First-principles data

r2SCAN+rVV10 with independent particles and r2SCAN+rVV10's gap gives orthorhombic HgKTe3Y (Cmcm, #63) (gap: own, wavelength: 2000, thickness: 500) an ε∞ (IPA) of 8.20. r2SCAN with independent particles and HSE06's gap gives monoclinic RbS2Sb (C2/c, #15) (gap: HSE06, wavelength: 589, thickness: 500) an ε∞ (IPA) of 5.12. r2SCAN+rVV10 with independent particles and HSE06's gap gives orthorhombic Ag2F4OTi (Pnma, #62) an ε∞ (IPA) of 3.53, a constringence of 22.7, a difference in optical absorption threshold between polarizations of 0.18 eV and an optical absorption coefficient α at 589 nm of 0.00 per μm. r2SCAN+rVV10 with independent particles and HSE06's gap predicts that hexagonal MoP4Si2 (P6_3/mmc, #194) has an ε∞ (IPA) of 12.84, a difference in optical absorption threshold between polarizations of 0.57 eV, a theoretical maximum solar cell efficiency for a film 500 nm thick of 31.3 % and an optical absorption coefficient α at 589 nm of 10.58 per μm. r2SCAN+rVV10 with independent particles and HSE06's gap predicts that triclinic P2S3Zn (P-1, #2) has an ε∞ (IPA) of 7.03, a difference in optical absorption threshold between polarizations of 1.34 eV, a theoretical maximum solar cell efficiency for a film 500 nm thick of 27.9 % and an optical absorption coefficient α at 589 nm of 2.90 per μm. r2SCAN with independent particles and HSE06's gap gives NaCl-type BaO an ε∞ (IPA) of 3.68, a constringence of 26.2, a difference in optical absorption threshold between polarizations of 0.00 eV and an optical absorption coefficient α at 589 nm of 0.00 per μm. Measurements on it find an electronic permittivity of 3.83. r2SCAN+rVV10 with independent particles and r2SCAN+rVV10's gap gives rhombohedral BrMg3NO (R3m, #160) an ε∞ (IPA) of 4.21 and a difference in optical absorption threshold between polarizations of 1.19 eV. r2SCAN+rVV10 with independent particles and HSE06's gap predicts that AgCoS2 (R-3m) (gap: HSE06, wavelength: 2000, thickness: 500) has an ε∞ (IPA) of 10.01.